Al4 As3 Sb1 [R3m, rhombohedral], -1% uniaxial deformation along [0001]; LAK; cell volume per atom: 25.1 Å³/atom
Sc3Au4Zn [P4/mmm]; r2SCAN meta-GGA; density of states at the Fermi level: 0.46 per eV per atom
Cs5F4I [C2/m]; PET-MAD-S 1.6 (machine-learned potential); min. optical phonon freq. at Γ (imag. as negative): 28.05 1/cm
Nb1 Rh1 [Pmma, orthorhombic]; r2SCAN meta-GGA; plasma frequency ωp: 6.11 eV; rms band velocity at the Fermi level: 4.90 ×10⁵ m/s; ρ·λ: 7.18 ×10⁻¹⁶ Ω m²; minimum plasma frequency: 5.41 eV; largest principal plasma frequency: 6.55 eV; ρλ along the most favorable axis: 6.42 ×10⁻¹⁶ Ω m²
I1 Na1 O6 Ra2 [Fm-3m, cubic]; r2SCAN+D3(BJ); cell volume per atom: 15.1 Å³/atom
Co2 Ge2 Ni1 Ru1 [P3m1, trigonal], with the lattice vectors of RuCo2NiSi2; GGA-PBEsol; calculated Eg: 0.00 eV
amorphous Hf-Sr-Ta-O (cation ratio Hf:Sr:Ta = 58:31:11); r2SCAN+rVV10 (remark: a learned potential made the glass; this method failed its lab check; its conductivities tend to be low); κAF at 600 K: 0.814 W/m-K
Ce2 O6 Po1 [P-3m1, trigonal]; r2SCAN shifted to the HSE06 gap; ordinary refractive index at 589 nm: 2.66; real part of the refractive index for E ∥ c at 589 nm: 2.78
chalcopyrite NaPN2 [I-42d]; a model fitted to full electron-phonon transport (PBEsol, on bands fitted to HSE06's, with spin-orbit coupling); optimized power factor S²σ for electron doping (directional mean, model calibrated on full matrix elements): 5.2 μW/(cm K²)
Al1 Cu1 Pd2 [P4/mmm, tetragonal]; GGA-PBEsol; cell volume per atom: 13.4 Å³/atom
Ge2 Ni1 Ti1 [P4/nmm, tetragonal]; HSE03; density of states within about 0.2 eV of the Fermi energy: 0.558 states/eV per atom
BaAu2O4 [I41/a], -1.2% uniaxial strain along [001]; GGA-PBEsol; min. optical phonon freq. at Γ (imag. as negative): 85.00 1/cm; direction-averaged optical dielectric constant: 6.249; static refractive index n(0) averaged over directions: 2.500
In2 Mg1 Zr1 [I4/mmm, tetragonal]; r2SCAN meta-GGA; volume-normalised absorption cross-section of a small spherical particle in water over 400–700 nm: 12 μm²/μm³; volume-normalised absorption cross-section of a small spherical particle in water over 700–1350 nm: 5.4 μm²/μm³
wurtzite aluminium antimonide, temperature: 300, bands: hse06, carriers: holes, doping: 19; derived from HSE06 and from r2SCAN's bands fitted to HSE06's (with spin-orbit coupling); bandgap calculated with spin–orbit coupling (SOC): 1.39 eV; vs observed: AlSb (sphalerite, F-43m): band gap = 1.6 eV (298 K)
marcasite-type OsAs2, at 600 kelvin; r2SCAN meta-GGA; lattice thermal conductivity: 14 W/m-K; isotopically pure lattice thermal conductivity: 14 W/m-K; lattice thermal conductivity at a crystallite size of 100 nm: 9.4 W/m-K; phononic thermal diffusivity: 5.9 mm²/s; isochoric heat capacity Cv: 2.38 MJ/(m³ K); heat-capacity-weighted mean anharmonic linewidth relative to frequency (%): 0.76
Hf2 In1 Te4 [P2/m, monoclinic]; r2SCAN+rVV10; 5s-projected local density of states at the Fermi level per eV per indium atom: 0.046; 5p-projected local density of states at the Fermi level per eV per indium atom: 0.083; 5d-projected local density of states at the Fermi level per eV per hafnium atom: 0.95; 5s-projected local density of states at the Fermi level per eV per tellurium atom: 0.007; 5p-projected local density of states at the Fermi level per eV per tellurium atom: 0.096
lead monotelluride [P63/mmc, hexagonal]; PET-MAD-S 1.6 (machine-learned potential); cell volume per atom: 35.5 Å³/atom; vs observed: PbTe (Fm-3m): volume = 29.18 Å³/atom (diffraction)
C4H10N4Se2 [P21/c, monoclinic]; HSE06+BSE; lowest direct exciton binding energy: 1.262 eV
MoO3 [Cmcm]; r2SCAN meta-GGA (remark: has imaginary modes); most negative vibrational frequency of the lattice: -64 1/cm; maximum phonon frequency: 1044 1/cm; highest LO phonon frequency at Γ: 996 1/cm
Cu4 Ga3 [R3m, rhombohedral]; r2SCAN meta-GGA; formation energy: -0.06 eV per atom
Cd(OH)Cl [P63mc]; r2SCAN meta-GGA; r2SCAN gap without SOC: 3.15 eV
amorphous Si-B-O (cation ratio Si:B = 75:25); r2SCAN+rVV10 (remark: a learned potential made the glass; the cells have voids); harmonic specific heat at 500 K: 1.01 J g⁻¹ K⁻¹; harmonic specific heat at 600 K: 1.09 J g⁻¹ K⁻¹
Cu1 Se4 Sn1 Zn2 [I-42m, tetragonal]; r2SCAN+rVV10; interband ε2 at 3 eV: 5.3; interband ε2 at 5 eV: 7.9
Ba2 O2 S2 Si1 [P21/m, monoclinic]; r2SCAN meta-GGA; average volume of barium atoms by Bader partitioning: 25.2 Å^3; average volume of silicon atoms by Bader partitioning: 4.0 Å^3; average volume of oxygen atoms by Bader partitioning: 17.2 Å^3; average volume of sulfur atoms by Bader partitioning: 33.0 Å^3
Ba7Al13 [P-3m1]; r2SCAN meta-GGA; formation energy: -0.27 eV per atom
Ir3 P1 Y1 [I4mm, tetragonal]; r2SCAN meta-GGA; interband ε2 at 0.5 eV: 41; interband ε2 at 0.75 eV: 42; interband ε2 at 1 eV: 49; interband ε2 at 1.25 eV: 55; interband ε2 at 1.5 eV: 34; interband ε2 at 2 eV: 21
magnesium ditantalate [P42/mnm, tetragonal]; r2SCAN meta-GGA; calculated Eg: 3.40 eV; vs observed: band gap = 4.28 eV (absorption edge in optical transmission)
Ba2FeScO5 [P21/m]; r2SCAN+U and HSE06; position of the strongest infrared absorption band: 530 1/cm; absolute infrared intensity of the most intense band: 1182 km/mol; sum of IR intensities: 8196 km/mol; frequency of the highest polar LO mode: 737 1/cm
Al1 Ga1 S2 [P-6m2, hexagonal]; rev-vdW-DF2; cell volume per atom: 21.7 Å³/atom
Al1 Ba2 Bi1 Se5 [Cmc21, orthorhombic]; r2SCAN shifted to the HSE06 gap + spin-orbit coupling; calculated blueshift of the absorption onset from the bandgap: 0.19 eV; energy at which direct absorption first reaches 10 per micrometre: 2.39 eV; coefficient of direct absorption for 589 nm light: 1.6 per μm; photovoltaic efficiency limit of a 0.5 μm film from direct optical transitions: 18.6 %
Mg1 Pd3 Sr2 Zn4 [P-4m2, tetragonal]; r2SCAN meta-GGA; magnitude of CQ(Mg): 1.11 MHz; highest pure quadrupole resonance frequency of magnesium: 0.332 MHz
Ca2AuAl7 [P-4m2]; r2SCAN meta-GGA; plasma frequency ωp: 4.17 eV; rms band velocity at the Fermi level: 8.44 ×10⁵ m/s; ρ·λ: 24.8 ×10⁻¹⁶ Ω m²; minimum plasma frequency: 1.70 eV; largest principal plasma frequency: 4.96 eV; ρλ along the most favorable axis: 17.8 ×10⁻¹⁶ Ω m²